Computed values

DyAlO3 (space group Pnma) by first-order quasi-harmonic phonons in HSE06 (with r2SCAN's k-mesh correction) -> B$_{Reuss}$ at room temperature from HSE06 203.2 GPa, HSE06 mean CLTE, 300 K to 1000 K 8.7 ppm/K, HSE06 direction-averaged linear CTE at room temperature 7.0 ppm/K, HSE06 Grüneisen parameter γ at room temperature 1.46, constant-pressure heat capacity C$_p$ at room temperature (HSE06) 92.0 J/(mol K), isochoric temperature derivative of pressure at room temperature from the HSE06 hybrid functional 4.32 MPa/K
wolframite-type scandium orthoniobate (ScNbO4) by first-order quasi-harmonic phonons in HSE06 (with r2SCAN's k-mesh correction) -> B$_{Reuss}$ at room temperature from HSE06 180.4 GPa, HSE06 mean CLTE, 300 K to 1000 K 5.8 ppm/K, HSE06 direction-averaged linear CTE at room temperature 4.5 ppm/K, HSE06 Grüneisen parameter γ at room temperature 0.92, constant-pressure heat capacity C$_p$ at room temperature (HSE06) 112.2 J/(mol K), isochoric temperature derivative of pressure at room temperature from the HSE06 hybrid functional 2.45 MPa/K
NaBC (space group P63/mmc) by first-order quasi-harmonic phonons in HSE06 (with r2SCAN's k-mesh correction) -> B$_{Reuss}$ at room temperature from HSE06 123.4 GPa, HSE06 mean CLTE, 300 K to 1000 K 10.8 ppm/K, HSE06 direction-averaged linear CTE at room temperature 8.5 ppm/K, HSE06 Grüneisen parameter γ at room temperature 1.26, constant-pressure heat capacity C$_p$ at room temperature (HSE06) 44.4 J/(mol K), isochoric temperature derivative of pressure at room temperature from the HSE06 hybrid functional 3.19 MPa/K
double perovskite Ca$_2$AlTaO$_6$ by first-order quasi-harmonic phonons in HSE06 (with r2SCAN's k-mesh correction) -> B$_{Reuss}$ at room temperature from HSE06 182.5 GPa, HSE06 mean CLTE, 300 K to 1000 K 10.0 ppm/K, HSE06 direction-averaged linear CTE at room temperature 8.5 ppm/K, HSE06 Grüneisen parameter γ at room temperature 1.67, constant-pressure heat capacity C$_p$ at room temperature (HSE06) 192 J/(mol K), isochoric temperature derivative of pressure at room temperature from the HSE06 hybrid functional 4.72 MPa/K
monazite-type neodymium(III) arsenate (NdAsO4) by first-order quasi-harmonic phonons in HSE06 (with r2SCAN's k-mesh correction) -> B$_{Reuss}$ at room temperature from HSE06 105.8 GPa, HSE06 mean CLTE, 300 K to 1000 K 8.5 ppm/K, HSE06 direction-averaged linear CTE at room temperature 7.4 ppm/K, HSE06 Grüneisen parameter γ at room temperature 1.05, constant-pressure heat capacity C$_p$ at room temperature (HSE06) 111.6 J/(mol K), isochoric temperature derivative of pressure at room temperature from the HSE06 hybrid functional 2.40 MPa/K
Al11O15N (space group P1) by first-order quasi-harmonic phonons in HSE06 (with r2SCAN's k-mesh correction) -> B$_{Reuss}$ at room temperature from HSE06 212.6 GPa, HSE06 mean CLTE, 300 K to 1000 K 6.7 ppm/K, HSE06 direction-averaged linear CTE at room temperature 4.8 ppm/K, HSE06 Grüneisen parameter γ at room temperature 1.07, constant-pressure heat capacity C$_p$ at room temperature (HSE06) 435 J/(mol K), isochoric temperature derivative of pressure at room temperature from the HSE06 hybrid functional 3.08 MPa/K
gahnite (zinc aluminate) (ZnAl2O4) by first-order quasi-harmonic phonons in HSE06 (with r2SCAN's k-mesh correction) -> B$_{Reuss}$ at room temperature from HSE06 203.6 GPa, HSE06 direction-averaged linear CTE at room temperature 5.8 ppm/K, HSE06 Grüneisen parameter γ at room temperature 1.20, constant-pressure heat capacity C$_p$ at room temperature (HSE06) 119.7 J/(mol K), isochoric temperature derivative of pressure at room temperature from the HSE06 hybrid functional 3.55 MPa/K, mean atomic volume at room temperature from the HSE06 hybrid functional with lattice vibrations included 9.53 Å³ per atom; vs experimental value: bulk modulus = 209 GPa (gahnite, single crystal, adiabatic, natural crystal, ultrasonic), linear thermal expansion coefficient = 8.7 10⁻⁶/K (spinel), Grüneisen parameter = 1.39 (spinel, powder, X-ray diffraction), heat capacity = 119.36 J/(mol K) (298 K), volume = 9.46 Å³/atom (diffraction)
magnesium zirconium trioxide (MgZrO3) (space group R3c, #161) by first-order quasi-harmonic phonons in HSE06 (with r2SCAN's k-mesh correction) -> B$_{Reuss}$ at room temperature from HSE06 158.6 GPa, HSE06 mean CLTE, 300 K to 1000 K 9.63 ppm/K, HSE06 direction-averaged linear CTE at room temperature 8.0 ppm/K, HSE06 Grüneisen parameter γ at room temperature 1.40, constant-pressure heat capacity C$_p$ at room temperature (HSE06) 96.0 J/(mol K), isochoric temperature derivative of pressure at room temperature from the HSE06 hybrid functional 3.84 MPa/K
Ti$_3$Al$_2$O (space group P4$_1$32, #213) by first-order quasi-harmonic phonons in HSE06 (with r2SCAN's k-mesh correction) -> B$_{Reuss}$ at room temperature from HSE06 155.8 GPa, HSE06 mean CLTE, 300 K to 1000 K 9.9 ppm/K, HSE06 direction-averaged linear CTE at room temperature 8.7 ppm/K, HSE06 Grüneisen parameter γ at room temperature 1.59, constant-pressure heat capacity C$_p$ at room temperature (HSE06) 128.4 J/(mol K), isochoric temperature derivative of pressure at room temperature from the HSE06 hybrid functional 4.13 MPa/K
bixbyite lanthanum(III) oxide (La2O3) by first-order quasi-harmonic phonons in HSE06 (with r2SCAN's k-mesh correction) -> B$_{Reuss}$ at room temperature from HSE06 115.6 GPa, HSE06 mean CLTE, 300 K to 1000 K 8.8 ppm/K, HSE06 direction-averaged linear CTE at room temperature 7.9 ppm/K, HSE06 Grüneisen parameter γ at room temperature 1.43, constant-pressure heat capacity C$_p$ at room temperature (HSE06) 109.0 J/(mol K), isochoric temperature derivative of pressure at room temperature from the HSE06 hybrid functional 2.79 MPa/K; vs experimental value: La2O3 (A-type hexagonal, P-3m1): bulk modulus = 113 GPa; La2O3 (P-3m1): linear thermal expansion coefficient = 12 10⁻⁶/K (298 to 1273 K), heat capacity = 108.78 J/(mol K) (298 K)
half-Heusler TiPtGe by first-order quasi-harmonic phonons in HSE06 (with r2SCAN's k-mesh correction) -> B$_{Reuss}$ at room temperature from HSE06 169.4 GPa, HSE06 mean CLTE, 300 K to 1000 K 7.1 ppm/K, HSE06 direction-averaged linear CTE at room temperature 6.7 ppm/K, HSE06 Grüneisen parameter γ at room temperature 1.57, constant-pressure heat capacity C$_p$ at room temperature (HSE06) 69.6 J/(mol K), isochoric temperature derivative of pressure at room temperature from the HSE06 hybrid functional 3.44 MPa/K
Mg$_3$ZnO$_4$ (space group Pm$\bar{3}$m, #221) by first-order quasi-harmonic phonons in HSE06 (with r2SCAN's k-mesh correction) -> B$_{Reuss}$ at room temperature from HSE06 163.1 GPa, HSE06 mean CLTE, 300 K to 1000 K 13.71 ppm/K, HSE06 direction-averaged linear CTE at room temperature 11.7 ppm/K, HSE06 Grüneisen parameter γ at room temperature 1.72, constant-pressure heat capacity C$_p$ at room temperature (HSE06) 157.6 J/(mol K), isochoric temperature derivative of pressure at room temperature from the HSE06 hybrid functional 5.82 MPa/K
B2AsP (space group P-4m2) by first-order quasi-harmonic phonons in HSE06 (with r2SCAN's k-mesh correction) -> B$_{Reuss}$ at room temperature from HSE06 155.5 GPa, HSE06 direction-averaged linear CTE at room temperature 3.3 ppm/K, HSE06 Grüneisen parameter γ at room temperature 0.75, constant-pressure heat capacity C$_p$ at room temperature (HSE06) 62.8 J/(mol K), isochoric temperature derivative of pressure at room temperature from the HSE06 hybrid functional 1.54 MPa/K, mean atomic volume at room temperature from the HSE06 hybrid functional with lattice vibrations included 12.66 Å³ per atom
Sr$_3$Ga$_2$P$_4$ (space group C2/c, #15) by first-order quasi-harmonic phonons in HSE06 (with r2SCAN's k-mesh correction) -> B$_{Reuss}$ at room temperature from HSE06 50.0 GPa, HSE06 mean CLTE, 300 K to 1000 K 13.0 ppm/K, HSE06 direction-averaged linear CTE at room temperature 12.3 ppm/K, HSE06 Grüneisen parameter γ at room temperature 1.25, constant-pressure heat capacity C$_p$ at room temperature (HSE06) 211.5 J/(mol K), isochoric temperature derivative of pressure at room temperature from the HSE06 hybrid functional 1.91 MPa/K
lithium aluminum ditelluride (LiAlTe2) (space group I$\bar{4}$2d, #122) by first-order quasi-harmonic phonons in HSE06 (with r2SCAN's k-mesh correction) -> B$_{Reuss}$ at room temperature from HSE06 28.7 GPa, HSE06 mean CLTE, 300 K to 1000 K 12.5 ppm/K, HSE06 direction-averaged linear CTE at room temperature 11.2 ppm/K, HSE06 Grüneisen parameter γ at room temperature 0.78, constant-pressure heat capacity C$_p$ at room temperature (HSE06) 92.0 J/(mol K), isochoric temperature derivative of pressure at room temperature from the HSE06 hybrid functional 0.98 MPa/K
ytterbium dibromide (YbBr2) (space group Pbcn, #60) by first-order quasi-harmonic phonons in HSE06 (with r2SCAN's k-mesh correction) -> B$_{Reuss}$ at room temperature from HSE06 22.5 GPa, HSE06 mean CLTE, 300 K to 1000 K 16.1 ppm/K, HSE06 direction-averaged linear CTE at room temperature 15.8 ppm/K, HSE06 Grüneisen parameter γ at room temperature 0.94, constant-pressure heat capacity C$_p$ at room temperature (HSE06) 74.7 J/(mol K), isochoric temperature derivative of pressure at room temperature from the HSE06 hybrid functional 1.12 MPa/K
Hf$_7$ZrO$_{16}$ (space group P$\bar{1}$, #2) by first-order quasi-harmonic phonons in HSE06 (with r2SCAN's k-mesh correction) -> B$_{Reuss}$ at room temperature from HSE06 210.2 GPa, HSE06 mean CLTE, 300 K to 1000 K 6.8 ppm/K, HSE06 direction-averaged linear CTE at room temperature 5.7 ppm/K, HSE06 Grüneisen parameter γ at room temperature 1.33, constant-pressure heat capacity C$_p$ at room temperature (HSE06) 456 J/(mol K), isochoric temperature derivative of pressure at room temperature from the HSE06 hybrid functional 3.58 MPa/K